{"formula": "CuTa2O6", "sg": "P42/mnm", "xc": "HLE17", "magnetic moment per atom [Bohr magnetons per atom]": 0.1}
{"formula": "FeZn2", "sg": "Cmcm", "xc": "HSE06", "average volume per atom [Å3/atom]": 14}
{"formula": "MnFe2Zn4", "sg": "R-3m", "xc": "r2SCAN", "average volume per atom [Å3/atom]": 13}
{"formula": "rhombohedral In₂Al₂P₃As", "sg": "R3m, #160", "case": "+2% uniaxial strain along [0001], other dimensions held", "xc": "HSE06", "theoretical Eg^dir [eV]": 1.540}
{"formula": "orthorhombic SrCaZnP₂", "sg": "Cmc2₁, #36", "xc": "Boltzmann equation in r²SCAN", "coherence fraction κC/(κP + κC) at 300 K from r2SCAN BTE calculations [%]": 5.57, "κph anisotropy ratio (max/min, 300 K, r2SCAN-BTE)": 3.94, "smallest principal value of the lattice thermal conductivity tensor at 300 K from the Boltzmann transport equation with r²SCAN [W m⁻¹ K⁻¹]": 1.05, "mean ratio of phonon line width to phonon frequency at 300 K (DFT-BTE, r2SCAN) [%]": 1.97, "r2SCAN BTE lattice thermal conductivity at 300 K, averaged over x, y and z [W m⁻¹ K⁻¹]": 2.39, "mean phonon thermal conductivity κph at 300 K and 50 nm grain size calculated with the r2SCAN functional [W m⁻¹ K⁻¹]": 1.6}
{"formula": "rhombohedral La₃Pt₄", "sg": "R3̄, #148", "case": "V_Pt⁰ center, site 3b at 0 0 0.5, Pt-rich", "xc": "r2SCAN", "defect formation energy [eV]": 1.6}
{"formula": "Ba2La4Bi3N2", "sg": "I4/mmm", "xc": "r²SCAN+rVV10", "bulk modulus [GPa]": 52}
{"formula": "cubic CdTeSe", "sg": "P2₁3, #198", "case": "element: Te", "xc": "r²SCAN+rVV10, harmonic", "RMS displacement of Te along one axis at 298 K (r2SCAN+rVV10) [Å]": 0.111}
{"formula": "Ga2S2Te", "sg": "Cc", "xc": "PBEsol", "bulk modulus [GPa]": 28}
{"formula": "monoclinic NbZrW₂C₄", "sg": "P2/m, #10", "case": "on the lattice of HfZrW2C4", "xc": "r2SCAN", "Debye characteristic temperature from elastic data [K]": 626.8}
{"formula": "α-ditantalum carbide", "sg": "P3̄m1, #164", "case": "-1.5% biaxial strain in the (11-20) plane", "xc": "vdW-DF-C09", "remark": "doubtful", "⟨vF⟩ [10⁵ m/s]": 4.108}
{"formula": "K2NiF4-type Sr₂HfO₄", "case": "Srᵢ center", "xc": "r²SCAN with HSE06 band edges", "remark": "further charges may be stable; The perfect crystal gains by a distortion that a defect or a carrier set off in another calculation, so it is probably unstable at 0 K, and these numbers are for the undistorted form", "unpaired-electron count n_unp at a net charge of +2": 0.00, "unpaired-electron count n_unp at a net charge of +1": 1}
{"formula": "tetragonal YSc₂SnN", "sg": "P4/mmm, #123", "xc": "r2SCAN", "average net Bader charge per Y atom [e]": 1.52, "average net Bader charge per Sc atom [e]": 1.44, "average net Bader charge per Sn atom [e]": -2.31, "average net Bader charge per N atom [e]": -2.09}
{"formula": "tetragonal NaSr₄GeSe₄", "sg": "P4̄, #81", "xc": "HSE06", "theoretical E_gap [eV]": 1.2}
{"formula": "hexagonal DyRh₃B₂", "sg": "P6/mmm, #191", "xc": "r2SCAN", "real part of the dielectric function at 633 nm": -2.7, "imaginary part of the dielectric function at 633 nm": 16}
{"formula": "monoclinic zinc diarsenide", "sg": "P2₁/c, #14", "xc": "evGW0@r²SCAN", "theoretical largest gap near EF [eV]": 0.827, "theoretical energy gap between occupied and unoccupied states [eV]": 0.827, "experiment": "band gap = 0.98 eV (300 K, exciton line in transmission plus binding energy)"}
{"formula": "rhombohedral Na₄Cd₃PaO₈", "sg": "R3̄m, #166", "xc": "r2SCAN", "cadmium 4d density of states at the Fermi energy per eV per cadmium atom": 0.11, "protactinium 6d density of states at the Fermi energy per eV per protactinium atom": 0.039, "protactinium 5f density of states at the Fermi energy per eV per protactinium atom": 0.033, "oxygen 2p density of states at the Fermi energy per eV per oxygen atom": 0.40}
{"formula": "hexagonal antimony(V) chloride", "sg": "P6₃/mmc, #194", "case": "Sb-121 Moessbauer spectrometry", "xc": "r²SCAN+rVV10", "Sb isomer shift δ (vs. InSb) [mm/s]": 4.31, "antimony nuclear quadrupole coupling e²Qq [mm/s]": 2.36, "Vzz(Sb) [×10²¹ V/m²]": -5.38, "EFG asymmetry parameter η at the Sb site": 0.00}
{"formula": "Na3Fe2(PO4)3", "sg": "C2/c", "xc": "r²SCAN+U", "Vzz(Fe) [×10²¹ V/m²]": 1.55, "EFG asymmetry parameter η at the Fe site": 0.65}
{"formula": "tetragonal Ca₃LaTe₄", "sg": "I4/mmm, #139", "xc": "r²SCAN+rVV10", "reflectivity at 450 nm [%]": 23, "reflectivity at 550 nm [%]": 17, "reflectivity at 633 nm [%]": 13, "reflectivity at 650 nm [%]": 12}
{"formula": "orthorhombic La₄NiO₈", "sg": "Cmmm, #65", "case": "+1% uniaxial strain along [001]", "xc": "HSEsol", "theoretical Eg^dir [eV]": 2.063}
{"formula": "monoclinic Li₄CuNi₃O₈", "sg": "C2/m, #12", "xc": "r²SCAN+U", "energy above the convex hull [meV per atom]": 37, "calculated density [g/cm^3]": 4.81}
{"formula": "Y2CuZn5", "sg": "Cmcm", "xc": "r2SCAN", "density of electronic states at εF [per eV per atom]": 0.49}
{"formula": "inverse spinel Mg2SnO4", "sg": "Imma", "case": "Li on Mg's site, site 4e at 0 0.25 0.64", "xc": "r²SCAN with HSE06 band edges", "remark": "further charges may be stable", "charge-state transition level (0/-) referenced to the VBM [eV]": 1.64, "charge-state transition level (0/-) under the CBM [eV]": 2.84}
{"formula": "Pr2Al3Ge4", "sg": "Cmce", "xc": "r2SCAN", "ρλ along the worst axis [×10⁻¹⁶ Ω m²]": 54.2}
{"formula": "tetragonal Ni₃Sb", "sg": "I4/mmm, #139", "xc": "PET-OMat-S (machine-learned potential)", "bulk modulus [GPa]": 165}
{"formula": "MgAl2TeS6", "sg": "C2/c", "xc": "r2SCAN", "3p-projected electron count per Al site in the occupied bands": 1.6, "5s-projected electron count per Te site in the occupied bands": 1.9, "centre of gravity of the occupied Te 5s states with respect to the top of the valence band [eV]": -11.48, "5p-projected electron count per Te site in the occupied bands": 3.0, "3p-projected electron count per S site in the occupied bands": 4.8, "centre of gravity of the occupied S 3p states with respect to the top of the valence band [eV]": -2.41}
{"formula": "monoclinic TlTaO₄", "sg": "P2/c, #13", "xc": "HSE06", "theoretical E_gap [eV]": 3.7}
{"formula": "C4H2Cl2N2", "sg": "P21/c", "xc": "r²SCAN+rVV10 shifted to the HSE06 gap", "static refractive index n(0)": 1.78, "electronic contribution to the dielectric constant": 3.18, "index of refraction n for 589 nm light": 1.82, "Δn (long-wavelength limit)": 0.432, "589 nm birefringence": 0.474, "Abbe number": 28}
{"formula": "tetragonal Sr₂PdCu₃Sn₄", "sg": "P4̄m2, #115", "xc": "r2SCAN", "Vzz(Sr) [×10²¹ V/m²]": 1.09, "EFG asymmetry parameter η at the Sr site": 0.62, "absolute value of the nuclear quadrupole coupling constant of strontium [MHz]": 8.06, "highest Sr NQR frequency [MHz]": 1.30, "Vzz(Pd) [×10²¹ V/m²]": 1.98, "EFG asymmetry parameter η at the Pd site": 0.00}
{"formula": "Cu2Ge2MoTe5", "sg": "P1", "case": "no spin", "xc": "r²SCAN+rVV10", "average volume per atom [Å3/atom]": 26}
{"formula": "rhombohedral Zr₂AsP", "sg": "R3m, #160", "xc": "TASK", "theoretical E_gap [eV]": 0.0}